Simulation summary

Compound; Space group; System; Method; Remark; Result; experimental value
orthorhombic FeVNb; Imma, no. 74; -; HSE06; -; minimum optical phonon frequency ω_min at the Γ point (imaginary modes negative) 83.00 cm-1; -
cubic Ni₄RuTa; F4̄3m, no. 216; -; HSE06; doubtful; minimum optical phonon frequency ω_min at the Γ point (imaginary modes negative) -145.2 cm-1; -
trigonal Zr₂S₂SeTe; P3m1, no. 156; -; optB88-vdW; -; minimum optical phonon frequency ω_min at the Γ point (imaginary modes negative) 26.69 cm-1; -
trigonal Bi₄Sb₂S₃; P3̄m1, no. 164; -; PET-MAD-S 1.6+D3(BJ) (machine-learned potential); -; minimum optical phonon frequency ω_min at the Γ point (imaginary modes negative) 17.87 cm-1; -
Mg2SeTe; P4/mmm; -; PBEsol; -; minimum optical phonon frequency ω_min at the Γ point (imaginary modes negative) 39.16 cm-1; -
monoclinic ZnCu₂SiSSe₃; Cm, no. 8; (001) plane strained biaxially by +1.6%, remaining dimensions unchanged; r2SCAN; -; minimum optical phonon frequency ω_min at the Γ point (imaginary modes negative) 69.50 cm-1; -
Ba3Ta2O8; R-3m; -; MACE-MPA-0 (machine-learned potential); -; minimum optical phonon frequency ω_min at the Γ point (imaginary modes negative) -82.72 cm-1; -
orthorhombic ordered Cd₀.₅Hg₀.₅Te; Pmm2, no. 25; -; MACE-MPA-0 (machine-learned potential); -; minimum optical phonon frequency ω_min at the Γ point (imaginary modes negative) 21.41 cm-1; -
hexagonal CoTiGe; P6̄2m, no. 189; uniaxial [112̄0] strain of -3.6%; r2SCAN; -; minimum optical phonon frequency ω_min at the Γ point (imaginary modes negative) 34.84 cm-1; -
rhombohedral tungsten(IV) sulfide; -; +4.5% (0001) biaxial strain; r²SCAN+D3(BJ); -; "minimum optical phonon frequency ω_min at the Γ point (imaginary modes negative) 283.5 cm-1; isotropic average of the lattice thermal conductivity tensor at 300 K 82.21 W m⁻¹ K⁻¹; basal-plane (⊥ c) lattice thermal conductivity at T = 300 K 121.3 W m⁻¹ K⁻¹; average lattice thermal conductivity of the isotopically pure crystal at 300 K 102.0 W m⁻¹ K⁻¹"; unstrained WS2 (P63/mmc): thermal conductivity 53 W/(m K) (bilayer), thermal conductivity 124 W/(m K) (in the basal plane, 295 K)
monoclinic Sn₂Cu₂Sr; C2/m, no. 12; uniaxial [001] strain of +1%; HSE06; -; minimum optical phonon frequency ω_min at the Γ point (imaginary modes negative) 92.50 cm-1; -
orthorhombic MgCa₄Te₅; Immm, no. 71; -1% (001) biaxial strain; r2SCAN; -; "minimum optical phonon frequency ω_min at the Γ point (imaginary modes negative) 37.33 cm-1; direction-averaged optical dielectric constant 6.229; long-wavelength refractive index n∞ averaged over polarisation directions 2.496"; -
rhombohedral ordered Cs₀.₅K₀.₅Br; R3̄m, no. 166; -; BLYP+D3; -; minimum optical phonon frequency ω_min at the Γ point (imaginary modes negative) 59.31 cm-1; -
cubic BiRhZr; F4̄3m, no. 216; -1% (001) biaxial strain; r2SCAN; -; "minimum optical phonon frequency ω_min at the Γ point (imaginary modes negative) 155.9 cm-1; direction-averaged optical dielectric constant 17.14; long-wavelength refractive index n∞ averaged over polarisation directions 4.140"; -
orthorhombic Pd₃Na₂O₄; Immm, no. 71; uniaxial [001] strain of +2%; PBEsol; -; minimum optical phonon frequency ω_min at the Γ point (imaginary modes negative) 73.47 cm-1; -
cubic CuNiRhSi; F4̄3m, no. 216; -; PET-OMat-S (machine-learned potential); -; minimum optical phonon frequency ω_min at the Γ point (imaginary modes negative) 173.6 cm-1; -
1T-palladium diselenide; -; uniaxial [0001] strain of +1%; MACE-MPA-0 (machine-learned potential); -; minimum optical phonon frequency ω_min at the Γ point (imaginary modes negative) 102.5 cm-1; -
tetragonal Hg₄MgSe₂Te₃; I4̄m2, no. 119; -; r2SCAN; -; minimum optical phonon frequency ω_min at the Γ point (imaginary modes negative) 14.24 cm-1; -
orthorhombic AgW₅; Cmmm, no. 65; -1% (001) biaxial strain; PBEsol; -; minimum optical phonon frequency ω_min at the Γ point (imaginary modes negative) 58.92 cm-1; -
Li2HgSiSe2Te2; Fmm2; -; r2SCAN; -; minimum optical phonon frequency ω_min at the Γ point (imaginary modes negative) 21.41 cm-1; -
orthorhombic PtNbTa; Fmmm, no. 69; -; PBEsol; -; "minimum optical phonon frequency ω_min at the Γ point (imaginary modes negative) 83.46 cm-1; electron-phonon mass enhancement parameter λ 0.480; mean free path of electrons at 300 K 3.324 nm"; -
hexagonal Cd₃AgLa₂; P6̄m2, no. 187; P = 1.5 GPa; r2SCAN; -; minimum optical phonon frequency ω_min at the Γ point (imaginary modes negative) 55.17 cm-1; -
ScZrTi2P2; I4mm; -; PBEsol; -; minimum optical phonon frequency ω_min at the Γ point (imaginary modes negative) 167.8 cm-1; -
orthorhombic Cu₂SiS₃; Cmc2₁, no. 36; -1% (001) biaxial strain; PBE0-1/3; -; minimum optical phonon frequency ω_min at the Γ point (imaginary modes negative) 66.81 cm-1; -
tetragonal Ga₂InAu; P4/mmm, no. 123; using the AuInSn₂ cell parameters; r2SCAN; -; minimum optical phonon frequency ω_min at the Γ point (imaginary modes negative) -38.93 cm-1; -
Zr4AlAs; P4/mcc; -; PBEsol; -; minimum optical phonon frequency ω_min at the Γ point (imaginary modes negative) 113.6 cm-1; -
tetragonal lanthanum oxide iodide; P4/nmm, no. 129; -; rev-vdW-DF2; -; "minimum optical phonon frequency ω_min at the Γ point (imaginary modes negative) 63.47 cm-1; isotropic average of the lattice thermal conductivity tensor at 300 K 5.607 W m⁻¹ K⁻¹; basal-plane (⊥ c) lattice thermal conductivity at T = 300 K 7.888 W m⁻¹ K⁻¹; average lattice thermal conductivity of the isotopically pure crystal at 300 K 5.610 W m⁻¹ K⁻¹"; -
orthorhombic bismuth metasilicate; Cmc2₁, no. 36; (100) plane strained biaxially by -1.5%, remaining dimensions unchanged; PBEsol; -; "minimum optical phonon frequency ω_min at the Γ point (imaginary modes negative) 64.29 cm-1; direction-averaged optical dielectric constant 5.080; long-wavelength refractive index n∞ averaged over polarisation directions 2.254"; -
tetragonal Ni₂TaSi₂; I4/mmm, no. 139; -; MACE-MPA-0 (machine-learned potential); -; minimum optical phonon frequency ω_min at the Γ point (imaginary modes negative) 72.48 cm-1; -
trigonal Ti₂Hf₂SSe₇; P3m1, no. 156; -; r²SCAN+D3(BJ); -; minimum optical phonon frequency ω_min at the Γ point (imaginary modes negative) 16.63 cm-1; -
TaMo5; Cmmm; -1% biaxial strain in the (001) plane; r2SCAN; -; minimum optical phonon frequency ω_min at the Γ point (imaginary modes negative) 161.9 cm-1; -
hexagonal CsVCl3; P63/mmc; -; LDA; not the ground state; minimum optical phonon frequency ω_min at the Γ point (imaginary modes negative) 54.26 cm-1; -